{"compound": "La4Mn3Sb8", "space_group": "I-42m", "method": "r²SCAN+rVV10", "net magnetic moment [μB/atom]": 0.31}
{"compound": "MnSn2", "space_group": "P4/mmm", "method": "r²SCAN+SOC", "remark": "not the ground state", "net magnetic moment [μB/atom]": 1.30}
{"compound": "LaZn2NbN4", "space_group": "P3121", "method": "r2SCAN", "net magnetic moment [μB/atom]": 0.00}
{"compound": "RbKCO3", "space_group": "C2/c", "method": "r2SCAN", "net magnetic moment [μB/atom]": 0.00}
{"compound": "Sc2Cr4Ni3C3", "space_group": "C2/c", "method": "r2SCAN", "net magnetic moment [μB/atom]": 0.56}
{"compound": "Fe4As2O9", "space_group": "P321", "method": "r²SCAN+U+rVV10", "net magnetic moment [μB/atom]": 0.00}
{"compound": "InSnS2", "space_group": "P4/mmm", "method": "r²SCAN+rVV10", "net magnetic moment [μB/atom]": 0.00}
{"compound": "Na4Sc3NpS8", "space_group": "R-3m", "method": "r2SCAN", "net magnetic moment [μB/atom]": 0.00}
{"compound": "Tl2Cr3Se6", "space_group": "C2/m", "method": "r2SCAN", "net magnetic moment [μB/atom]": 0.75}
{"compound": "pyrochlore Gd2Mn2O7", "method": "r²SCAN+U", "net magnetic moment [μB/atom]": 1.82}
{"compound": "EuAg2Si2", "space_group": "I4/mmm", "system": "-0.8% biaxial strain in the (110) plane", "method": "PBEsol", "net magnetic moment [μB/atom]": 1.35}
{"compound": "HfZrCl8", "space_group": "I-4m2", "method": "r²SCAN+rVV10", "net magnetic moment [μB/atom]": 0.00}
{"compound": "Ca2NiIrSn2", "space_group": "Ibam", "method": "r2SCAN", "net magnetic moment [μB/atom]": 0.07}
{"compound": "La2ZnNiS6", "space_group": "P4/mnc", "method": "r²SCAN+rVV10", "net magnetic moment [μB/atom]": 0.00}
{"compound": "MnNi2Pt6", "space_group": "C2/m", "method": "r2SCAN", "net magnetic moment [μB/atom]": 0.00}
{"compound": "RbScO2", "space_group": "R-3m", "method": "r²SCAN+rVV10", "net magnetic moment [μB/atom]": 0.00}
{"compound": "RuGaCl6", "space_group": "R-3", "system": "under biaxial strain of -3% in the (0001) plane", "method": "r2SCAN", "net magnetic moment [μB/atom]": 0.12}
{"compound": "Co2AgAl", "space_group": "P4/mmm", "method": "MS0", "net magnetic moment [μB/atom]": 0.67}
{"compound": "Li6ReO6", "space_group": "P-1", "method": "r2SCAN", "net magnetic moment [μB/atom]": 0.08}
{"compound": "Ni2CoPb", "space_group": "F-43m", "method": "LDA", "net magnetic moment [μB/atom]": 0.14}
{"compound": "Ca2LaRuO6", "space_group": "P-1", "method": "r2SCAN", "net magnetic moment [μB/atom]": 0.00}
{"compound": "FePt2", "space_group": "I41/amd", "system": "(001) surface, 23.0 Å film", "method": "r2SCAN", "net magnetic moment [μB/atom]": 1.36}
{"compound": "ScCoPtAg", "space_group": "Pmmm", "method": "HSE06", "net magnetic moment [μB/atom]": 0.38}
{"compound": "MnCo4Ga3", "space_group": "R-3m", "system": "under biaxial strain of -2.4% in the (0001) plane", "method": "HSE06", "remark": "doubtful: the run may have ended in a false, metastable or unconverged electronic or spin state", "net magnetic moment [μB/atom]": 1.24}
{"compound": "Ca2MgO3", "space_group": "P-3m1", "method": "r2SCAN", "net magnetic moment [μB/atom]": 0.00}
{"compound": "ilmenite ZnSnO3", "method": "r2SCAN", "net magnetic moment [μB/atom]": 0.00}
{"compound": "GdTa3O9", "space_group": "P21/m", "method": "r2SCAN", "remark": "the magnetic order is undecided", "net magnetic moment [μB/atom]": 0.00}
{"compound": "CeY2H6", "space_group": "Immm", "method": "r2SCAN", "net magnetic moment [μB/atom]": 0.00}
{"compound": "Er3CuAl3Ge2", "space_group": "P-62m", "method": "r2SCAN", "remark": "4f moments left out", "net magnetic moment [μB/atom]": 0.00}
{"compound": "Hg2CuTi-type Mn2CoGe", "system": "under biaxial strain of -1.5% in the (001) plane", "method": "PBEsol", "net magnetic moment [μB/atom]": 0.75, "experimental value": "unstrained Mn2CoGe (F-43m): saturation moment per atom 0.7475 μB (polycrystal, 5 K, SQUID)"}
{"compound": "Mn3C6N8S3", "space_group": "P-6", "method": "r²SCAN+rVV10", "remark": "the magnetic order is undecided", "net magnetic moment [μB/atom]": 0.25}
{"compound": "CrFeIr2", "space_group": "P2/m", "method": "LDA", "net magnetic moment [μB/atom]": 0.00}